Computed values

HfZrO4 [Pc], Ga on Hf's site next to Mg on Hf's site, an ordered alloy by DFT-r2SCAN (remark: some electrons of Ga_Hf–Mg_Hf(-5) may be the host's own; Ga_Hf–Mg_Hf(-5) may not be converged; the host may rearrange around Ga_Hf–Mg_Hf(-5); some electrons of Ga_Hf(-3) may be the host's own; the host may rearrange around Ga_Hf(-3)) → binding energy (positive if they attract) (Ga_Hf(-3) + Mg_Hf(-2) → Ga_Hf–Mg_Hf(-5)) -0.63 eV
RuMnTi<sub>2</sub> [Fm-3m] by r2SCAN + spin-orbit coupling → spin magnetisation 0.15 T
Ge2SiS6 [Ibam], electrons by HSE06 + spin-orbit coupling → Seebeck coefficient at 600 K (doping 1e+18 per cm³) -645 μV/K, Seebeck coefficient at 600 K (doping 1e+19 per cm³) -447 μV/K, Seebeck coefficient at 600 K (doping 1e+20 per cm³) -253 μV/K, Seebeck coefficient at 600 K (doping 1e+21 per cm³) -89 μV/K
BaC<sub>2</sub>O<sub>4</sub> [P-1] by DFT-r2SCAN → r2SCAN gap without the coupling 3.58 eV
Sc3Zr3TaN8 [R-3m] by DFT-r2SCAN → quadrupole coupling size (Zr) 7.90 MHz, highest NQR line (Zr) 2.11 MHz, field gradient Vzz (Ta) -1.19 ×10²¹ V/m², field gradient's asymmetry (Ta) 0.00, quadrupole coupling size (Ta) 91.5 MHz, highest NQR line (Ta) 19.6 MHz
arsenopyrite-type RuSbTe [P21/c], Sb vacancy, in the growth that favours it most by r2SCAN with HSE06 band edges → formation energy with Fermi level at valence band top (charge -1) 3.36 eV
tetragonal NbNaO<sub>3</sub> [P4/mbm] by DFT-HSE06 → calculated band gap 3.01 eV [expt.: NbNaO3 (Pbcm): band gap 3.28 eV (approximate)]
Ca<sub>3</sub>Sb<sub>2</sub> [P-3m1] by r2SCAN + spin-orbit coupling → r2SCAN gap with the coupling 1.06 eV
Ba(OH)<sub>2</sub>·3H<sub>2</sub>O [Pnma], n-type conduction by r2SCAN + spin-orbit coupling → Seebeck coefficient at 900 K (doping 1e+18 per cm³) -539 μV/K, Seebeck coefficient at 900 K (doping 1e+19 per cm³) -342 μV/K, Seebeck coefficient at 900 K (doping 1e+20 per cm³) -161 μV/K
La<sub>2</sub>PSe [R-3m] by r2SCAN+rVV10 → shear modulus 43.4 GPa, Young's modulus 110 GPa, Poisson ratio 0.26, density 5.77 g/cm³, hydrostatic bulk modulus 76.8 GPa, universal anisotropy index 1.4
MgZnSe2 [Pmn21] by r2SCAN+rVV10 → distance to the next valence band 0.00 eV
CrCa<sub>3</sub>N<sub>3</sub> [P6<sub>3</sub>/m] by DFT-r2SCAN → volume 16.3 Å³/atom [expt.: CrCa3N3 (Cmcm): volume 15.72 Å³/atom (diffraction)]
In4GaAsSb4 [Imm2], +1.2% biaxial strain in the (001) plane by optPBE-vdW → calculated band gap 0.00 eV
Be<sub>3</sub>ZnKF<sub>9</sub> [P-6c2], (11-20) slab, terminated by F over a half layer of Be<sub>2</sub>F<sub>4</sub>, F, Be and 4 F by DFT-r2SCAN → calculated gap at face 5.17 eV
Al<sub>2</sub>ZnPdIr<sub>2</sub>Zr<sub>3</sub> [Amm2] by DFT-r2SCAN → electrons per atom (filled shells, Zr 4d) 3.1, band centre from the Fermi level (filled shells, Zr 4d) -2.60 eV, electrons per atom (filled shells, Ir 5d) 8.0, band centre from the Fermi level (filled shells, Ir 5d) -3.16 eV, electrons per atom (filled shells, Pd 4d) 9.3, band centre from the Fermi level (filled shells, Pd 4d) -3.96 eV
C<sub>11</sub>H<sub>11</sub>BrO<sub>2</sub>S [Cc] by r2SCAN+rVV10 → nearest neighbours (C–H) 1.08 Å, nearest neighbours (C–C) 1.37 Å, nearest neighbours (C–O) 1.37 Å, nearest neighbours (O–S) 1.51 Å, nearest neighbours (C–Br) 1.91 Å
Ti<sub>2</sub>Y<sub>2</sub>O<sub>5</sub>S<sub>2</sub> [I4/mmm], p-type conduction by r2SCAN + spin-orbit coupling (remark: The undoped crystal's own electrons and holes change the coefficient by 10 μV/K or more up to 10¹⁸ per cm³ at 900 K, and the second set's often at heavier doping and lower temperature too. Those values hang on the gap, and on giving electrons and holes the same relaxation time. r2SCAN usually makes a gap too narrow. HSE06 gives these bands a gap of 1.91 eV) → highest power factor over relaxation time (300 K) 5.6 ×10¹⁰ W/(m K² s), highest power factor over relaxation time (600 K) 22 ×10¹⁰ W/(m K² s), highest power factor over relaxation time (900 K) 41 ×10¹⁰ W/(m K² s)
BiMg<sub>3</sub>As<sub>2</sub>P [P6<sub>3</sub>mc] by r2SCAN+rVV10 → density 4.59 g/cm³, cohesive energy 2.99 eV/atom
Co3Ni [I4/mmm], at 2 GPa by DFT-r2SCAN → volume 10.6 Å³/atom
ZnCd<sub>4</sub>S<sub>5</sub> [R3m], Cd vacancy (VCd), 3a site, fractional coordinates 0, 0, 0.2, growth limit where the defect forms most readily by r2SCAN with HSE06 band edges (remark: further charges may be stable) → formation energy with Fermi level at valence band top (charge -2) 4.32 eV
Al<sub>2</sub>Co<sub>3</sub>Ta<sub>3</sub> [R32] by DFT-r2SCAN → density 11.36 g/cm³, mean distance to the nearest neighbour 2.484 Å, lattice constant a 7.080 Å, lattice constant c 7.813 Å, mean distance from the Ta site to its 12 nearest neighbours 2.764 Å
MoSi [P4/nmm], neutral interstitial B atom (B<sub>i</sub>), 32-atom host supercell, Mo-rich regime by DFT (LDA) (remark: doubtful: it includes the strain energy of another functional's geometry) → formation energy 0.85 eV
Bi<sub>3</sub>In<sub>4</sub>Sb [P-43m] by HSE06 with spin-orbit coupling → band gap by HSE06 with spin-orbit coupling 0.00 eV, inversion energy by HSE06 (negative if inverted) -1.61 eV
PdCs<sub>2</sub>Sb<sub>2</sub> [Cmcm] by r2SCAN+rVV10 shifted to the HSE06 gap → calculated onset above band gap 0.22 eV, onset of direct absorption at 10 per μm 1.66 eV, direct absorption at 589 nm 39 per μm, efficiency of an ideal solar cell 0.5 μm thick by direct absorption 26.0 %